Calculated properties

[DFT (r2SCAN)] rhombohedral C5Ta4W (space group R-3m, No. 166): electron occupation of the 5d subshell per tantalum atom = 3.7, electron occupation of the 5d subshell per tungsten atom = 4.6, electron occupation of the 2p subshell per carbon atom = 3.4, C 2p-band center vs. E_F (occupied states) = -5.24 eV
[r²SCAN+rVV10] LiZnN (100) (F-43m)/YN (100) (Fm-3m) stack: interface separation energy = 2.15 J m⁻², shortest film–substrate distance = 1.93 Å, interface dipole = 0.561 eV
[GW (G0W0@r²SCAN)] orthorhombic As4Ca3In2 (space group Pnnm, No. 58): computed lowest direct bandgap = 1.08 eV, Z factor at the valence band edge = 0.76, quasiparticle weight at the conduction band minimum = 0.78, computed SOC-corrected band gap = 1.03 eV, computed smallest same-k valence-to-conduction gap with SOC = 1.03 eV
[r²SCAN+U] trigonal BaCoO6Te (space group P312, No. 149): volume = 14.4 Å3/atom
[r²SCAN with HSE06 band edges] cubic hafnium pyrovanadate (space group Pa-3, No. 205), Hf self-interstitial (Hf_{i}), Δμ at the growth limit of lowest defect ΔH_f (remark: further charges may be stable): formation energy E_f of the defect with charge +4 for a Fermi level at the top of the valence band = -7.67 eV, formation energy E_f of the defect with charge +3 for a Fermi level at the top of the valence band = -5.33 eV, formation energy E_f of the defect with charge +2 for a Fermi level at the top of the valence band = -2.62 eV, formation energy E_f of the defect with charge +1 for a Fermi level at the top of the valence band = 0.40 eV
[DFT (r2SCAN)] trigonal Ba3O9Pb2Th (space group P-3m1, No. 164): d_NN(Pb–O) = 2.13 Å, d_NN(Th–O) = 2.26 Å, d_NN(Ba–O) = 2.92 Å
[r²SCAN+rVV10] ScIr6Si4 (space group P-6m2), neutral Ir vacancy (4-fold site), 33-atom cell: DOS near E_F (about ±0.4 eV) = 0.317 states/eV per atom
[DFT (r2SCAN)] orthorhombic CsH2IS (space group Pmma, No. 51): D_calc = 2.766 g/cm³, mean distance to the closest neighbouring atom = 2.111 Å, lattice parameter along the a axis = 10.65 Å, unit-cell edge length b = 5.568 Å, lattice parameter c = 5.948 Å, average Cs-site bond length (10 nearest neighbors) = 3.778 Å
[DFT (r2SCAN)] CaZrO3 (space group R-3c): D_calc = 4.53 g/cm³; vs observed: CaZrO3 (perovskite type, Pnma): density = 4.621 g/cm³ (X-ray cell volume)
[r²SCAN+rVV10] ullmannite-type IrSbSe: magnetic moment = 0.00 μ_B/atom
[hybrid DFT (HSE06)] spinel tricobalt tetraselenide: high-frequency dielectric constant = 13.6, refr. index = 3.68, double refraction = 0.000, electronic zero-frequency reflectivity R(0) = 0.328, electronic contribution to the polarizability = 24.0 Å³ per formula unit
[r²SCAN+rVV10 shifted to the HSE06 gap] cubic AmFr2I6Li (space group Fm-3m, No. 225): refractive index in the long-wavelength limit = 2.00, high-frequency dielectric constant = 4.01, refractive index at 589 nm = 1.89, energy at which direct absorption first reaches 1 per micrometre = 1.66 eV, computed E_onset − E_g = 0.09 eV, energy at which direct absorption first reaches 10 per micrometre = 1.93 eV
[DFT (r2SCAN)] PtO2 (space group Pa-3): D_calc = 12.67 g/cm³, signed distance to the hull of all other phases (positive above) = 54 meV atom⁻¹, cohesive energy per atom = 4.36 eV per atom; vs observed: PtO2 (P-3m1): density = 10.2 g/cm³
[r²SCAN+rVV10] V3Sn (110) (Pm-3n)/Cu (110) (Fm-3m) stack, coincidence cell 2: interface separation energy = 4.25 J m⁻², shortest film–substrate distance = 2.30 Å, contact potential difference (CPD) = -0.622 eV
[r²SCAN with spin-orbit coupling, by independent particles and with the shift to HSE06's gap, at long wavelengths] B2 thallium bromide, at the r2SCAN+rVV10 geometry: refr. index = 2.45, double refraction = 0.000; vs observed: refractive index = 2.271 (n_infinity, electronic long-wavelength limit)
[r²SCAN+rVV10 with HSE06 band edges] monoclinic BaGeS4Si (space group P21/m, No. 11), Fe at the Ge position (Fe_{Ge}), Δμ at the growth limit of lowest defect ΔH_f: formation energy E_f of the defect with charge +2 for a Fermi level at the top of the valence band = 0.47 eV, formation energy E_f of the defect with charge +1 for a Fermi level at the top of the valence band = -0.13 eV, formation energy E_f of the defect with charge 0 for a Fermi level at the top of the valence band = 0.81 eV, formation energy E_f of the defect with charge -1 for a Fermi level at the top of the valence band = 3.46 eV, formation energy E_f of the defect with charge -3 for a Fermi level at the top of the valence band = 9.63 eV
[DFT (r2SCAN)] monoclinic InIrO4 (space group P21/c, No. 14), T = 600 K: lattice thermal conductivity κ_L = 7.4 W m-1 K-1, phonon thermal conductivity of the isotopically pure crystal = 7.4 W m-1 K-1, lattice thermal conductivity at a crystallite size of 100 nm = 5.4 W m-1 K-1, lattice contribution to the thermal diffusivity = 2.3 mm²/s, C_V/V = 3.24 MJ/(m³ K), heat-capacity-weighted anharmonic linewidth-to-frequency ratio in percent = 2.0
[DFT (r2SCAN)] Nb2VMo (space group P4/mmm): D_calc = 8.532 g/cm³, mean distance to the closest neighbouring atom = 2.758 Å, lattice parameter along the a axis = 3.189 Å, lattice parameter c = 6.368 Å, average V-site bond length (8 nearest neighbors) = 2.755 Å
[r²SCAN+U shifted to the HSE06 gap] monoclinic BaF7FeNi (space group Cc, No. 9): refractive index in the long-wavelength limit = 1.59, high-frequency dielectric constant = 2.53, refractive index at 589 nm = 1.61, Δn (long-wavelength limit) = 0.029, birefringence at a wavelength of 589 nm = 0.035, Abbe no. = 41
[BLYP] CoBr2 (space group P-3m1) (remark: it relaxed far from the starting structure): spin magnetic moment μ_S on the cobalt atom = 2.45 μ_B; vs observed: ordered moment = 2.8 μB (for Co, by neutron diffraction)
[hybrid DFT (HSE06)] tetragonal AsCo2GaNb2 (space group I-42d, No. 122), at the lattice parameters of Nb2Co2GaSb: computed bandgap = 1.08 eV
[r²SCAN+rVV10] La2Ge2Bi (space group Cmmm): formation energy per atom = -0.94 eV per atom
[r²SCAN+U] Ti3O5 (space group C2/m): Ti RMS displacement per axis at 0 K = 0.039 Å, O RMS displacement per axis at 0 K = 0.054 Å
[DFT (r2SCAN)] tetragonal Mg2P2Rh5Sn (space group P4/mbm, No. 127): lightness in the CIE L*a*b* color space = 77, CIELAB a* = -1, b* (CIELAB color) = 4, C* (CIELAB color) = 4
[DFT (r2SCAN)] cubic Fe4HfIn (space group F-43m, No. 216): D_calc = 9.89 g/cm³
[DFT (r2SCAN)] monoclinic Na2Se3Zr (space group C2/m, No. 12): elastic constant C44 = 23.6 GPa, elastic constant C55 = 23.5 GPa, elastic constant C66 = 29.9 GPa, elastic constant C15 = -3.5 GPa, elastic constant C25 = 5.8 GPa, elastic constant C35 = 0.9 GPa
[r²SCAN+U shifted to the HSE06 gap] rhombohedral Ni5O8 (space group R-3m, No. 166): refractive index for 589 nm light polarised normal to the c axis = 3.31, refractive index for 589 nm light polarised parallel to the c-axis = 2.77
[r²SCAN+U] triclinic O18SrV13 (space group P1, No. 1), neutral missing Sr atom (Va_{Sr}), Sr-rich: variation of the total magnetic moment = 2 μ_B
[DFT (r2SCAN)] BaRhPdSn2 (space group P4/nmm): shear modulus G = 30.9 GPa, modulus of elasticity in tension = 82.1 GPa, Poisson's ratio (μ) = 0.33, D_calc = 8.12 g/cm³, bulk modulus = 79.2 GPa, elastic anisotropy index Aᵁ = 0.56
[DFT (r2SCAN)] orthorhombic CrS4TiZn (space group Imma, No. 74): avg. Bader charge (Zn) = 0.97 e, avg. Bader charge (Cr) = 1.42 e, avg. Bader charge (Ti) = 1.74 e, avg. Bader charge (S) = -1.03 e
[DFT (r2SCAN)] tetragonal Ga2GeLaPt (space group I4mm, No. 107): lightness in the CIE L*a*b* color space = 79, CIELAB a* = 0.00, b* (CIELAB color) = 3, C* (CIELAB color) = 3
[rev-vdW-DF2] tetragonal PSiTe2Zr2 (space group P-4m2, No. 115) (remark: without LO-TO splitting): ω_max(Γ) = 362 1/cm